TcAl2 (space group I4/mmm)
functional: r²SCAN
density ρ: 5.87 g/cc
ΔE vs. competing phases: 68 meV per atom
cohesive energy (E_coh): 4.93 eV/atom
DOS at EF: 0.66 per eV per atom

WC-type niobium nitride
functional: PBEsol
volume per atom: 10.7 A^3/atom
measured: volume = 10.44 Å³/atom (diffraction)

manganese(II) fluoride (space group #205)
functional: r2SCAN+U+rVV10
density ρ: 4.33 g/cc
measured: MnF2 (P42/mnm): density = 3.98 g/cm³ (single crystal)

ceria (CeO2) (space group #225)
functional: LAK
theoretical band gap: 2.14 eV
measured: band gap = 3.2 eV (fluorite, single crystal, UV-visible absorption)

ordered Cd0.5Zn0.5Se (space group #115), under 2 GPa
functional: PBEsol+D3
theoretical band gap: 0.90 eV
measured: Cd0.5Zn0.5Se (alloy, F-43m) at ambient pressure: band gap = 2.1 eV (experimental value quoted from Adachi's 2009 compilation)

KAlAsH (space group #156)
functional: r²SCAN
volume per atom: 21.4 A^3/atom

RbAuSnPo3 (space group P4cc)
functional: r2SCAN+rVV10
shear modulus: 8 GPa
Young's modulus E: 21 GPa

LaNiBN (space group #129)
functional: r²SCAN
ΔEf: -1.04 eV/atom

PbSn(BO3)2 (space group #148)
functional: r²SCAN
ΔEf: -2.15 eV/atom

ordered Sr0.5Ca0.5Zn (space group #59)
functional: r²SCAN
ΔEf: -0.21 eV/atom

U3AsP3 (space group #161)
functional: r²SCAN
volume per atom: 21.1 A^3/atom

NaTaO2 (sodium tantalum oxide) (space group #160)
functional: r²SCAN
shear modulus: 108.4 GPa
Young's modulus E: 268 GPa